| compound | symmetry | system | functional | remark | theoretical band gap E<sub>g</sub> [eV] | experimental value |
|---|---|---|---|---|---|---|
| CdInSbTe | Pmn21 | - | HSE06 | - | 0.78 | - |
| SrCaAu2Bi2 | P3m1 | 1 + 1 superlattice | LAK | - | 0.00 | - |
| TiS | P63/mmc | - | r2SCAN | - | 0.00 | - |
| Sm2Ga2Te | R-3m | - | HSE06 | 4f levels left out | 0.00 | - |
| C32H30N4O10 | P-1 | - | HSE06 | - | 3.70 | - |
| CCa<sub>2</sub> | Fm-3m, no. 225 | - | HSE06 | - | 0.83 | - |
| spinel CdCr2Se4 | Fd-3m | - | vdW-DF2 | - | 0.49 | optical gap 1.35 eV (spinel, 190 K, optical absorption edge) |
| wolframite-type scandium tantalate | - | - | r2SCAN | - | 4.66 | - |
| Ag3CuS2 | I41/amd | - | SCAN | - | 0.42 | band gap 1.05 eV (room-temperature tetragonal, powder, 300 K, diffuse reflectance) |
| Zn0.75Fe0.25Cr2O4 | Fd-3m | random alloy | HSE06 | - | 3.10 | - |
| AlMg<sub>2</sub>O<sub>8</sub>Sc<sub>3</sub> | R-3m, no. 166 | - | LDA | - | 4.07 | - |
| BaO<sub>6</sub>SnWZn | R3m, no. 160 | - | DD-RSH-CAM with spin-orbit coupling | - | 3.88 | - |
| Tl2Hg3Te4 | C2/c | - | HSE06 with spin-orbit coupling | - | 1.12 | optical gap 0.9 eV (at an unstated temperature) |
| Sr2AgAs2 | C2/m | - | r2SCAN+rVV10 | - | 0.00 | - |
| ILiO<sub>2</sub>Sr<sub>2</sub> | R-3m, no. 166 | - | HSE06 | - | 3.37 | - |
| CCs<sub>5</sub>I<sub>4</sub> | P-1, no. 2 | - | r2SCAN | - | 2.87 | - |